ZnScRhO4 in Imma | r2SCAN | stiffness coefficient c44: 55.8 GPa | stiffness coefficient c55: 60.5 GPa | stiffness coefficient c66: 57.6 GPa
Ti2ZnGe3 in Amm2, (100) in-plane biaxial strain of +2% | r2SCAN | mean density of states in a window of roughly ±0.2 eV centred on E_F: 0.471 states/eV per atom | E(ε) − E(0): 7.583 meV per atom | mean in-plane stress (negative in compression): 3.664 GPa
SrMg2RhZn in P4/mmm | r2SCAN | modulus of the zinc nuclear quadrupole coupling e²Qq/h: 33.9 MHz | highest pure quadrupole resonance frequency of zinc: 10.2 MHz
glassy Si0.62B0.38O1.81 | r2SCAN+rVV10 (remark: a learned potential made the glass) | longitudinal sound velocity: 5.05 km/s | transverse elastic wave velocity: 3.00 km/s
EuIr2Si2 in I4/mmm | optB88-vdW | a-axis length: 4.128 Å | lattice parameter c: 10.173 Å [measured: a = 4.084, c = 10.111 Å (300 K, synchrotron powder diffraction)]
Ni4GaSn in Pmc21 | r2SCAN | per-atom electron population of the occupied Sn(5s) states: 1.4 | normalized first moment of the occupied Sn 5s projected density of states about E_F: -8.60 eV | per-atom electron population of the occupied Sn(5p) states: 3.0 | normalized first moment of the occupied Sn 5p projected density of states about E_F: -4.42 eV
K3MoCl6 (potassium hexachloromolybdate(III)) in P21/c | r2SCAN+U+rVV10 | per-atom electron population of the occupied K(3p) states: 6.0 | occupied K 3p band center relative to the valence band maximum: -12.04 eV | per-atom electron population of the occupied Mo(4d) states: 4.5 | occupied Mo 4d band center relative to the valence band maximum: -2.41 eV | per-atom electron population of the occupied Cl(3p) states: 5.6 | occupied Cl 3p band center relative to the valence band maximum: -2.04 eV
MgCdZn2O4 in I-42m, hole transport | HSE06 + SOC | thermoelectric power (TEP) at room temperature with doping of 1e+18 per cubic centimetre: 612 μV K⁻¹ | thermoelectric power (TEP) at room temperature with doping of 1e+19 per cubic centimetre: 416 μV K⁻¹ | thermoelectric power (TEP) at room temperature with doping of 1e+20 per cubic centimetre: 238 μV K⁻¹ | thermoelectric power (TEP) at room temperature with doping of 1e+21 per cubic centimetre: 117 μV K⁻¹
Hf2Mn3Ge in R-3m | r2SCAN | atomic volume: 16 A^3/atom
WPt3 in P4/mmm | PBEsol | atomic volume: 15 A^3/atom
Ag3Zn4Al4 in P-1 | r2SCAN | stiffness coefficient c11: 116 GPa | stiffness coefficient c12: 83.4 GPa | stiffness coefficient c13: 83.3 GPa | stiffness coefficient c22: 125 GPa | stiffness coefficient c23: 63.0 GPa | stiffness coefficient c33: 150 GPa
a-ZrO2 with a largely disordered BePd metal gate, with 4.5 O/nm² at the interface | r2SCAN with HSE06 band edges (remark: a learned potential made the glass; doubtful) | E_F − E_v at the interface: 3.858 eV
a-Al2O3 with a Rh3Mn metal gate | r2SCAN (remark: a learned potential made the glass; this method failed a lab check: effective work function on HfO₂) | effective work function: 4.605 eV
WSTe in R3m, nanosheet, layer count 4 | MGGAC (remark: doubtful) | valence band maximum below the vacuum level: 3.9 eV
cubic perovskite barium zirconate | GW (G0W0@r2SCAN) | calculated band gap: 5.2 eV [measured: band gap = 4.97 eV (powder, 295 K, diffuse reflectance)]
CdTe(110) [F-43m]/ThO2(110) [Fm-3m] stack | r2SCAN+rVV10 | work of separation per unit area: 0.415 J/m^2 | shortest interatomic distance across the interface: 2.16 Å | potential step due to the interface dipole: 1.15 eV
MgZn6Se5Te2 in R3m, (0001) in-plane biaxial strain of +1.6% | PET-OMAD-S (machine-learned potential) | E(ε) − E(0): 4.032 meV per atom | mean in-plane stress (negative in compression): 1.609 GPa
Pd5InS in P4/mmm | r2SCAN | stiffness coefficient c11: 190 GPa | stiffness coefficient c12: 149 GPa | stiffness coefficient c13: 126 GPa | stiffness coefficient c33: 211 GPa | stiffness coefficient c44: 42.7 GPa | stiffness coefficient c66: 68.4 GPa
Ag2Ga2SO3 in C2 | HSE06 (remark: doubtful: the cell and its end members may not have kept one structure) | formation energy referenced to the I-42d phases of AgGaS2 and AgGaO2: 10.08 meV per atom
Ba6In2O in P21/c | r2SCAN | density ρ: 4.90 g/cm³ | energy above the convex hull of competing phases: 23 meV per atom | E_coh per atom: 3.11 eV per atom | DOS at the Fermi level: 0.78 per eV per atom
NbNi4P16 in C2/c, neutral Nb monovacancy, at the Nb-rich extreme | r2SCAN | formation energy E_f: 4.2 eV
K2ErBiSe4 in P2/m | r2SCAN+rVV10 | electron effective mass along the b axis: 0.20 m_e | electron effective mass at 5° from the a axis: 0.39 m_e | electron effective mass at 5° from c*: 2.0 m_e
KGaBiH in P3m1 | r2SCAN+rVV10 | electric field gradient V_zz at K: 0.66 ×10²¹ V/m² | EFG asymmetry parameter η at the K site: 0.00 | modulus of the potassium nuclear quadrupole coupling e²Qq/h: 0.969 MHz | highest pure quadrupole resonance frequency of potassium: 0.485 MHz | electric field gradient V_zz at Ga: -5.18 ×10²¹ V/m² | EFG asymmetry parameter η at the Ga site: 0.00
BiAuO2 in P21/m | r2SCAN | magnetic moment per atom: 0.0 μB/atom